crystal & symmetry & case & theory & remark & result & observed \\
\hline
P21/m V2O5(001) on Fm-3m ZrO2(111) & - & - & r²SCAN+rVV10 & - & work of interfacial separation 0.456 J/m2; closest atomic contact across the interface 2.34 Å; interface dipole potential 0.138 eV & - \\
NiO4W & P2/c & u: 7.1, double counting: following, bands: r2scan, kelvin: 600 & r²SCAN+DMFT at 600 K with U = 7.1 eV, paramagnetic & - & calculated paramagnetic-phase band gap from dynamical mean-field theory 3.3 eV; largest PM-state long-lived site magnetic moment along one axis calculated with DMFT 1.82 μ_B; largest equal-time local moment along one axis in DMFT 1.87 μ_B & NiO4W (P2/c): optical gap = 3.0 eV (from a Tauc plot that assumes an indirect gap, at room temperature, by optical absorption, on a platelet of compacted powder) \\
Cl6KMoSr & P-31c & - & r²SCAN+U+rVV10 & - & electron eff. mass (ab plane) 20 m0; electron effective mass along c 25 m0 & - \\
chalcopyrite-type Sb2SnZn & - & at T = 600 K & r²SCAN+rVV10 & - & phonon frequency below which 50% of the heat is carried 33 cm⁻¹; phonon frequency below which 90% of the heat is carried 78 cm⁻¹ & - \\
Bi4CaTi3 & Fmmm & - & r2SCAN & - & ⟨ε_2^inter⟩ (800–2500 nm) 27 & - \\
MnIrGa & P63/mmc & (21-30) surface & r2SCAN & - & surface energy γ 1.70 J/m2 & - \\
Ca2N2Sr & P-3m1 & p-type conduction & HSE06 with spin–orbit coupling & - & Seebeck coefficient S at T = 900 K and doping concentration 1e+18 cm⁻³ 823 μV K⁻¹; Seebeck coefficient S at T = 900 K and doping concentration 1e+19 cm⁻³ 625 μV K⁻¹; Seebeck coefficient S at T = 900 K and doping concentration 1e+20 cm⁻³ 427 μV K⁻¹; Seebeck coefficient S at T = 900 K and doping concentration 1e+21 cm⁻³ 236 μV K⁻¹ & - \\
Li2LaGdF8 & I-4 & - & r2SCAN & - & magnetic moment per atom 0.58 μ_B/atom & - \\
Pt8Sn & I4/mmm & - & r2SCAN & - & Drude plasma energy ħΩ_p 5.65 eV; Fermi-surface rms average of v_F 4.39 ×10⁵ m/s; resistivity–mean free path product (ρλ) 7.64 ×10⁻¹⁶ Ω m²; smallest intraband plasma frequency 5.46 eV; largest principal plasma frequency 6.02 eV; resistivity × MFP along the best axis 7.08 ×10⁻¹⁶ Ω m² & - \\
As2CaCo2 & I4/mmm & - & PBEsol & - & average current spin polarisation with electron–phonon scattering alone -6 %; maximum spin polarization of the phonon-limited current over all directions 12 %; abs(mean current spin polarization), e–ph scattering only 6 %; lowest principal resistivity ρ_min at 300 K (phonon scattering only) 17.04 uOhm cm & - \\
K3O4Sb & P-43n & ε_biax = -1.5% in the (001) plane & r2SCAN & - & cell volume per atom 20.1 Å³/atom & - \\
B2Cl8KTl & R-3 & - & r2SCAN & - & r²SCAN bandgap excluding SOC 5.91 eV & - \\
O8Si3Ti & P-4 & - & rigid-ion Morse (force field) & doubtful & cell volume per atom 18.5 Å³/atom & - \\
Al5LaY4 & P4/mmm & neutral Y vacancy (site 2 of 2), 40-atom host supercell, chemical potentials taken from the elemental phases & PBEsol & - & E_f 1.97 eV & - \\
CdHg3Se4(110) & Pmn21 & top layer HgSe, then HgSe, HgSe and CdSe & r²SCAN+rVV10 & - & direction-averaged surface stress (tensile positive) 0.3 N/m & - \\
Bi2MnO6 & P-31m & - & PET-OMat-S (machine-learned potential) & not the ground state & stiffness matrix element C44 38.50 GPa; isotropic Poisson ratio (VRH) 0.297; longitudinal wave speed c_L in a polycrystal 4.407 km/s; S-wave velocity of the polycrystalline material 2.366 km/s; Debye temperature derived from elastic moduli 326.5 K & - \\
F6Mg2Zn & P42/mnm & - & DD-r²SCANH with spin-orbit coupling & - & calculated band gap E_g 12.04 eV & - \\
orthorhombic BeSiN2 (010)/cubic PbTe (110) heterojunction & - & - & r²SCAN+rVV10 with HSE06 band edges & - & valence band discontinuity ΔE_v (positive if higher in the film) -2.09 eV; conduction band discontinuity ΔE_c (positive if higher in the film) 4.02 eV & - \\
SrHOBr & P63mc & - & r²SCAN+D3(BJ) & - & conduction-band effective mass 0.36 m0 & - \\
N2SiSr & I-42d & - & G0W0+BSE & - & lowest direct exciton binding energy 0.395 eV; E_X (lowest bright state) 4.953 eV; refractive index at 589 nm including excitonic effects 2.276 & - \\
SiO2 (001) (I-42d)/tetragonal ZnGeAs2 (100) heterojunction & - & - & r²SCAN+rVV10 with HSE06 band edges & - & valence band discontinuity ΔE_v (positive if higher in the film) -4.21 eV; conduction band discontinuity ΔE_c (positive if higher in the film) 2.59 eV & - \\
S4SeTeY4 & C2/m & - & PET-MAD-S 1.6 (machine-learned potential) & - & softest optical mode frequency at q = 0 (negative if unstable) 34.85 cm⁻¹ & - \\
chalcopyrite AgAlS2 & - & ε_biax = +1.2% in the (001) plane & PBEsol & without LO-TO splitting & highest phonon wavenumber at q = 0 (without LO–TO splitting) 432 cm⁻¹ & - \\
Cs3BAs2 & C2/c & at 300 K & r²SCAN+rVV10 & - & lattice thermal conductivity along the a axis within a single 100 nm grain 0.39 W m⁻¹ K⁻¹; intragrain lattice thermal conductivity along b for a grain size of 100 nm 0.29 W m⁻¹ K⁻¹; lattice thermal conductivity along the c axis within a single 100 nm grain 0.37 W m⁻¹ K⁻¹ & - \\
InO & I4/mmm & holes & HSE06 with spin–orbit coupling & - & maximum S²σ/τ at 300 K 16 ×10¹⁰ W/(m K² s); maximum S²σ/τ at 600 K 35 ×10¹⁰ W/(m K² s); maximum S²σ/τ at 900 K 53 ×10¹⁰ W/(m K² s) & - \\
Ag2Rb2Te4V & C222 & - & r²SCAN+rVV10 & - & cell volume per atom 33.1 Å³/atom & - \\
GdO3Sc & R-3 & - & r²SCAN and HSE06 & - & strongest IR peak position 301 cm⁻¹; I_IR of the strongest band 1761 km/mol; total IR intensity 5175 km/mol; maximum polar-mode LO frequency ω_LO 673 cm⁻¹ & - \\
Cu3Au4Ga2 & C2/m & - & r2SCAN & - & absorptive part of the interband relative permittivity at 0.5 eV 94; absorptive part of the interband relative permittivity at 0.75 eV 36; absorptive part of the interband relative permittivity at 1 eV 16; absorptive part of the interband relative permittivity at 1.25 eV 10; absorptive part of the interband relative permittivity at 1.5 eV 8.6; absorptive part of the interband relative permittivity at 2 eV 8.9 & - \\
PdPtSb2Tm2 & P-4m2 & - & HISS & doubtful & calculated band gap E_g 0.38 eV & - \\
KO3Pd2 & R-3m & - & HSE06 & - & calculated band gap E_g 1.82 eV & - \\
AlBCu2S4 & I-4 & Cu vacancy, Wyckoff site 2c, atomic coordinates 0, 0.5, 0.25 & DD-RSH-CAM & - & (0/−1) acceptor level above the valence band 0.90 eV; (0/−1) acceptor level below the conduction band 2.67 eV & - \\
Al5AsP2Sb2 & R3m & R3m site ordering, fraction of unlike pairs = 14% & PET-MAD-S 1.6 (machine-learned potential) & - & energy measured from that of the R3m ordering with an unlike-pair fraction of 29% -2.560 meV atom⁻¹ & - \\